DFT results

Task: estimate the G0W0 with spin-orbit coupling result for AgBi2O6P (Pna21, No. 33).
Answer: theoretical E_gap 3.9 eV

Q: What does r2SCAN+rVV10 give for C18H4F4N4S4 (P-1, No. 2) (P = 1.5 GPa)?
A: The theoretical min. direct gap is 1.461 eV.

Task: estimate the r2SCAN+rVV10 result for CuSrSbTe3 (P21/m, No. 11).
Answer: energy above hull (E_hull) 60 meV/atom, crystal binding energy relative to isolated atoms 3.42 eV/atom, theoretical density 5.95 g/cc and ΔH_f (incl. SOC) -0.679 eV/atom

Task: estimate the r2SCAN+U result for ReFeF6 (C2/m, No. 12).
Answer: formation energy from the elements -2.4 eV/atom

Task: estimate the r2SCAN+rVV10 result for a-SbTeSeS (atomic ratio Sb:Te:Se:S = 14:13:64:9).
Answer: density (d) 4.640 g/cc, Young's modulus 14.613 GPa and average bond length 2.516 Å

Task: estimate the HSE06 result for V3NaO7 (C2, No. 5).
Answer: theoretical minimum direct band gap 2.36 eV

Q: What does MPB, on r2SCAN with the gap of HSE06 give for aluminum tantalate (Pbcn, No. 60)?
A: The smallest centre-to-centre separation of a waveguide pair at λ = 633 nm is 998 nm.

Q: What does r2SCAN+rVV10 give for the (10-10) facet of SnAlNaP2 (P3m1, No. 156)?
A: The surface energy σ is 0.7 J/m2.

Task: estimate the r2SCAN + spin-orbit coupling result for free carriers (electrons) in strontium amide (I41/amd, No. 141).
Answer: Seebeck coefficient (1e+18 cm⁻³ doping, 600 K) -486 μV/K, Seebeck coefficient (1e+19 cm⁻³ doping, 600 K) -291 μV/K and Seebeck coefficient (1e+20 cm⁻³ doping, 600 K) -120 μV/K

Task: estimate the LDA result for BiLiS (P21/m, No. 11).
Answer: volume 23 Å3/atom

Q: What does r2SCAN give for In2O5P (P-1, No. 2)?
A: The Bader partial charge averaged over In sites is 1.75 e, the Bader partial charge averaged over P sites is 3.88 e and the Bader partial charge averaged over O sites is -1.47 e.

Task: estimate the r2SCAN+rVV10 result for Hg3Bi2S2Cl8 (C2/m, No. 12).
Answer: Bi-site V_zz -6.58 ×10²¹ V/m², Bi quadrupolar coupling constant C_Q (absolute value) 67.1 MHz, highest-frequency Bi NQR line 11.1 MHz, S-site V_zz -8.55 ×10²¹ V/m² and S quadrupolar asymmetry parameter η_Q 0.23

Q: What does r2SCAN give for NiCrV2 (P4/mmm, No. 123)?
A: The lightness (L*) is 78, the CIELAB a* (+ red, − green) is 0.00, the color parameter b* is -5 and the CIELAB chroma C* is 5.

Q: What does r2SCAN give for SrCe2Se2F4 (I4/mmm)?
A: The Sr-site V_zz is -0.89 ×10²¹ V/m², the Sr quadrupolar asymmetry parameter η_Q is 0.20, the Sr quadrupolar coupling constant C_Q (absolute value) is 6.57 MHz, the highest-frequency Sr NQR line is 1.09 MHz, the Se-site V_zz is -4.47 ×10²¹ V/m² and the Se quadrupolar asymmetry parameter η_Q is 0.08.

Task: estimate the r2SCAN+U result for RhNiSr2O6 (I4/m, No. 87) (remark: without LO-TO splitting).
Answer: highest-frequency Γ mode without LO–TO splitting 693 cm⁻¹

Q: What does HSE06 give for AlCoLi4O6 (C2, No. 5)?
A: The theoretical minimum direct band gap is 2.16 eV.

Task: estimate the r2SCAN+U result for FeBi2YO6 (R3, No. 146) (absolute temperature 300 K).
Answer: cubic-to-harmonic force ratio in percent at classical thermal displacements 15, percentage contribution of four-phonon processes to the scattering of heat-carrying phonons 15 and percentage of κ_lat carried by phonon coherences 31

Task: estimate the r2SCAN result for Zr3Ta3AlIr (R3) (1 + 1 superlattice).
Answer: electronic DOS in a window of about ±0.4 eV centered on the Fermi energy 0.704 states/eV per atom

Task: estimate the r2SCAN+rVV10 with HSE06 band edges result for Sb on Te's site in InGa2Te3 (C2/m) (site 4i at 0.16 0 0.69).
Answer: unpaired electron count at charge 0 1 and unpaired electron count at charge -1 0.00

Task: estimate the r2SCAN + spin-orbit coupling result for free holes in Al2SiTe (I-42d, No. 122) (remark: The undoped crystal's own electrons and holes change the coefficient by 10 μV/K or more up to 10¹⁸ per cm³ at 900 K, and the second set's often at heavier doping and lower temperature too. Those values hang on the gap, and on giving electrons and holes the same relaxation time. r2SCAN usually makes a gap too narrow. HSE06 gives these bands a gap of 1.45 eV).
Answer: Seebeck coefficient (1e+18 cm⁻³ doping, 900 K) 667 μV/K, Seebeck coefficient (1e+19 cm⁻³ doping, 900 K) 481 μV/K, Seebeck coefficient (1e+20 cm⁻³ doping, 900 K) 291 μV/K and Seebeck coefficient (1e+21 cm⁻³ doping, 900 K) 129 μV/K

Task: estimate the r2SCAN+rVV10 result for InAsSe (Pm, No. 6).
Answer: volume 30 Å3/atom

Q: What does r2SCAN give for MnAu3 (I4/mmm)?
A: The Bader partial charge averaged over Mn sites is 1.08 e and the Bader partial charge averaged over Au sites is -0.36 e.

Q: What does r2SCAN+rVV10 shifted to the HSE06 gap give for Fr2PBr5 (I4mm, No. 107)?
A: The absorption threshold for vertical transitions at α = 1 μm⁻¹ is 3.38 eV, the theoretical energy difference ΔE (absorption onset minus band gap) is 0.24 eV, the absorption threshold for vertical transitions at α = 10 μm⁻¹ is 3.42 eV, the α_direct at λ = 589 nm is 0.00 per μm and the ideal solar cell efficiency for a 0.5 μm thick absorber with direct absorption only is 1.7 %.

Task: estimate the r2SCAN result for Pt3PdBa2Ge4 (P-4m2, No. 115).
Answer: nearest-neighbour Pd–Ge distance 2.57 Å, nearest-neighbour Pt–Ge distance 2.57 Å and nearest-neighbour Ba–Ge distance 3.38 Å

Q: What does PBEsol give for La4Pt (P2/m)?
A: The compression modulus is 28 GPa.

Q: What does r2SCAN give for Al2InN3 (Cmc21, No. 36)?
A: The spontaneous polarization P_s is 122 μC cm⁻², the ferroelectric switching barrier (upper bound) is 194 meV/atom, the upper bound to the double-well depth of the polar distortion is 194 meV/atom, the upper bound on the theoretical polarization switching field is 38.6 MV/cm and the E_nonpolar − E_polar is 194 meV/atom.

Q: What does BLYP give for spinel ZnFe2O4 (Fd-3m)?
A: The volume is 11 Å3/atom.
Experimentally, it has a volume of 10.74 Å³/atom (diffraction).

Task: estimate the r2SCAN result for LiIO3 (Pna21).
Answer: peak electromechanical coupling k² of the shear thickness mode 45.3 %, maximum effective transverse piezoelectric coefficient e_31,f 0.73 C/m² and largest piezoelectric energy harvesting (PEH) figure of merit 6.1 GPa

Q: What does r2SCAN give for Gd2W3O12 (Pbcn) (remark: the magnetic order is undecided)?
A: The total magnetic moment per atom is 0.0 μB per atom.

Task: estimate the r2SCAN+U+rVV10 result for RhNiCsBr6 (P312, No. 149).
Answer: net magnetization 0.078 T

Q: What does HSE06 give for TbGdCs2Te4 (P-3m1, No. 164) (remark: 4f levels left out)?
A: The theoretical E_gap is 1.9 eV.

Q: What does r2SCAN+rVV10 give for FeHo7I12 (R-3, No. 148)?
A: The Fe-site V_zz is 9.39 ×10²¹ V/m² and the Fe quadrupolar asymmetry parameter η_Q is 0.08.